Simulation summary

crystal & space group & system & measured & functional & remark & result \\
\hline
NaCu2TaS4 & Ama2 & - & - & r2SCAN & - & number of 3d electrons per copper atom in filled states 9.7; mean energy of the filled copper 3d states measured from the valence band edge -2.04 eV; number of 5d electrons per tantalum atom in filled states 3.9; number of 3p electrons per sulfur atom in filled states 4.7; mean energy of the filled sulfur 3p states measured from the valence band edge -3.15 eV \\
Sc$_2$Fe$_2$Ga$_2$C & #12 & - & - & r2SCAN & - & 11 component of the elastic stiffness tensor in Voigt notation 205 GPa; 12 component of the elastic stiffness tensor in Voigt notation 76.0 GPa; 13 component of the elastic stiffness tensor in Voigt notation 52.0 GPa; 22 component of the elastic stiffness tensor in Voigt notation 170 GPa; 23 component of the elastic stiffness tensor in Voigt notation 95.9 GPa; 33 component of the elastic stiffness tensor in Voigt notation 165 GPa \\
Ca$_4$C$_3$S & #1 & - & - & r2SCAN & - & average QTAIM charge of Ca 1.15 e; average QTAIM charge of C -0.99 e \\
MgCd$_2$O$_3$ & #9 & - & - & r2SCAN & - & ∂E$_g$/∂p 7.8 meV/GPa; calculated derivative of the band gap with respect to ln V -0.87 eV; calculated V(∂E$_g$^dir/∂V) -0.87 eV; B 112 GPa \\
TlCu(SO4)(OH) & P21/m & - & - & r2SCAN+rVV10 & - & constant-volume specific heat capacity at 298 K 0.390 kJ/(kg K) \\
Pm-3m YMg(110) on Pnma YF3(010) & - & - & - & r2SCAN+rVV10 & - & smallest cross-interface atomic separation 2.04 angstrom; potential step due to the interface dipole 0.61 eV \\
Sr6N3H2Br & P-3m1 & - & - & r2SCAN shifted to the HSE06 gap & - & direct optical absorption onset E$_{onset}$ at 1 μm⁻¹ 2.89 eV; calculated onset energy in excess of the band gap E$_g$ 0.07 eV; direct optical absorption onset E$_{onset}$ at 10 μm⁻¹ 3.24 eV; direct absorption coefficient at 589 nm 0.00 per μm; limiting efficiency of a 0.5-micrometre-thick solar cell based on the direct absorption spectrum 5.8 % \\
zinc-blende GaN & F-43m & V substituting for Ga, 1 in 16 & - & LDA & doubtful: it includes the strain energy of another functional's geometry & substitution energy E$_{sub}$ 0.88 eV \\
BaGe$_2$P$_2$ & #105 & n-type carriers & - & HSE06 with spin–orbit coupling & - & Seebeck coefficient S at T = 600 K and doping concentration 1e+18 cm⁻³ -590 μV/K; Seebeck coefficient S at T = 600 K and doping concentration 1e+19 cm⁻³ -393 μV/K; Seebeck coefficient S at T = 600 K and doping concentration 1e+20 cm⁻³ -207 μV/K; Seebeck coefficient S at T = 600 K and doping concentration 1e+21 cm⁻³ -59 μV/K \\
ScIrCuSi$_2$ & #119 & - & - & r2SCAN & - & optical dielectric constant (real part, 633 nm) -0.93; optical dielectric constant (imaginary part, 633 nm) 16 \\
La$_2$PN & #13 & at 600 kelvin & - & r2SCAN & - & frequency at which the normalised accumulated lattice thermal conductivity for 100 nm crystallites reaches 50% 50 cm^-1; frequency at which the normalised accumulated lattice thermal conductivity for 100 nm crystallites reaches 90% 147 cm^-1 \\
Ac1 Li1 N4 Zr2 & Cmcm & - & - & r2SCAN & - & formation energy relative to the convex hull 0.0 meV per atom; atomization energy per atom 6.09 eV/atom; volumetric mass density 7.52 g/cm^3; SOC-corrected formation energy -1.635 eV/atom \\
Zr$_2$NiPdAg$_2$In$_2$ & #115 & - & - & r2SCAN & - & principal EFG component V$_{zz}$ at the Zr site -0.74 ×10²¹ V/m²; asymmetry parameter of the electric field gradient at Zr 0.36; Zr quadrupolar coupling magnitude 3.17 MHz; highest Zr NQR frequency 0.928 MHz; principal EFG component V$_{zz}$ at the Ni site 0.08 ×10²¹ V/m²; asymmetry parameter of the electric field gradient at Ni 0.00 \\
USb$_2$ & #129 & - & band gap = 0 eV (a metal, no gap) & WC & - & calculated E$_{gap}$ 0.00 eV \\
BaTcO$_4$Cl & #12 & - & - & r2SCAN & - & principal EFG component V$_{zz}$ at the Ba site -5.26 ×10²¹ V/m²; asymmetry parameter of the electric field gradient at Ba 0.28; Ba quadrupolar coupling magnitude 30.0 MHz; highest Ba NQR frequency 15.2 MHz; principal EFG component V$_{zz}$ at the Tc site -2.79 ×10²¹ V/m²; asymmetry parameter of the electric field gradient at Tc 0.45 \\
LiRhZnSn & #216 & - & - & RPBE & - & E$_{ad}$ of H using RPBE -0.11 eV \\
InPuSn$_2$Br$_8$ & #2 & - & - & r2SCAN+U & - & opposite-spin valence band edge below the VBM 0.09 eV; energy separation between the spin-up and spin-down conduction band minima 1.27 eV \\
B$_3$AlP$_3$Sb & #8 & - & - & SevenNet-l3i5 (machine-learned potential) & - & lowest zone-centre optic mode frequency (negative when imaginary) 123.6 cm^-1 \\
C$_{15}$H$_{23}$AlSi & #2 & - & - & r2SCAN+rVV10 & - & formation energy relative to the convex hull 120 meV per atom; atomization energy per atom 4.54 eV/atom; volumetric mass density 1.17 g/cm^3 \\
CoCrTeO$_6$ & #163 & - & - & r2SCAN+U & - & heat of formation -1.48 eV/atom \\
SrPtNpO$_6$ & #163 & - & - & r2SCAN & - & effective density of states in the valence band at 300 K 1e+20 per cm³; valence-band separation E$_{v1}$ − E$_{v2}$ within the VBM spin channel 0.00 eV; energy spacing ΔE between the α- and β-spin valence-band tops 0.03 eV \\
gamma-MnS & P63mc & - & - & r2SCAN & - & electron effective mass m* 2.00 mₑ \\
Sn2S3 & P21/m & electrons & - & r2SCAN with spin–orbit coupling & The undoped crystal's own electrons and holes change the coefficient by 10 μV/K or more up to 10¹⁸ per cm³ at 600 K and up to 10¹⁹ at 900 K, and the second set's often at heavier doping and lower temperature too. Those values hang on the gap, and on giving electrons and holes the same relaxation time. r2SCAN usually makes a gap too narrow. HSE06 gives these bands a gap of 0.95 eV & Seebeck coefficient S at T = 600 K and doping concentration 1e+18 cm⁻³ -509 μV/K; Seebeck coefficient S at T = 600 K and doping concentration 1e+19 cm⁻³ -411 μV/K; Seebeck coefficient S at T = 600 K and doping concentration 1e+20 cm⁻³ -227 μV/K; Seebeck coefficient S at T = 600 K and doping concentration 1e+21 cm⁻³ -94 μV/K \\
Li2UZr2S6 & C2/m & - & - & HSE06 & - & calculated E$_{gap}$ 0.00 eV \\
RaAuF$_6$ & #2 & - & - & r2SCAN & - & formation energy relative to the convex hull 0.0 meV per atom; atomization energy per atom 3.56 eV/atom; volumetric mass density 7.20 g/cm^3; SOC-corrected formation energy -2.316 eV/atom \\
FeCr2SeS3 & Imm2 & - & - & r2SCAN shifted to the HSE06 gap & - & static refractive index n(0) 3.12; electronic dielectric constant 9.75; real refractive index (589 nm) 3.33; long-wavelength birefringence 0.074; refractive-index anisotropy at 589 nm 0.241; direct optical absorption onset E$_{onset}$ at 1 μm⁻¹ 1.82 eV \\
Ba8In8O19 & Cm & N on O's site, site 4b at 0.22 0.11 0.26 & - & r2SCAN with HSE06 band edges & - & no. of unpaired electrons for defect charge +1 0.00; no. of unpaired electrons for defect charge 0 1; no. of unpaired electrons for defect charge -1 0.00 \\
CaY5Sb6 & C2/m & - & - & r2SCAN+rVV10 & - & imaginary part of the dielectric constant due to interband transitions at 0.5 eV 10; imaginary part of the dielectric constant due to interband transitions at 0.75 eV 13; imaginary part of the dielectric constant due to interband transitions at 1 eV 13; imaginary part of the dielectric constant due to interband transitions at 1.25 eV 13; imaginary part of the dielectric constant due to interband transitions at 1.5 eV 11; imaginary part of the dielectric constant due to interband transitions at 2 eV 8.4 \\
δ-Pd2Al3 & P-3m1 & - & a = 4.227, c = 5.167 Å, density = 6.132 g/cm³ (X-ray) & r2SCAN & - & lattice parameter a 4.218 angstrom; unit-cell parameter c 5.158 angstrom; volumetric mass density 6.138 g/cm^3; mean nearest-neighbour (NN) spacing 2.530 angstrom; minimum first-shell distance around Pd 2.521 angstrom; maximum distance from Pd to its first-shell neighbors 2.925 angstrom \\
beta-BeO & - & at 300 kelvin & - & r2SCAN & - & median mean free path Λ of thermal energy carriers 110 nm; median group velocity of heat-carrying phonons 6.5 km/s; thermal-conductivity-weighted median phonon lifetime 16 ps \\
SrSc$_2$(SeO$_3$)$_4$ & #2 & interstitial O & - & r2SCAN with HSE06 band edges & further charges may be stable & (0/2-) thermodynamic transition level above the valence band edge 3.17 eV; (0/2-) thermodynamic transition level below the conduction band edge 2.46 eV \\
YSeI & Pmmn & - & - & r2SCAN+rVV10 & - & formation energy relative to the convex hull 0.0 meV per atom; atomization energy per atom 4.78 eV/atom; volumetric mass density 4.65 g/cm^3; SOC-corrected formation energy -1.940 eV/atom \\